First-principles data

Within SevenNet-l3i5+D3(BJ) (machine-learned potential), LuAuO (P4/nmm) is found to have a volume of 16.4 Å³/atom.
Measurements on unstrained SiO2 (Cc) find a volume of 14.65 Å³/atom (diffraction). Within GGA-PBEsol, SiO₂ (Cc) (biaxially strained by +0.8% in the (010) plane) is found to have a volume of 15.6 Å³/atom.
Within r²SCAN, Cr₃Ni₃Rh₂ (Immm) is found to have a volume of 12.3 Å³/atom.
LaYAg₂ (Amm2) was studied in SevenNet-0 (machine-learned potential), where its volume equals 26.8 Å³/atom.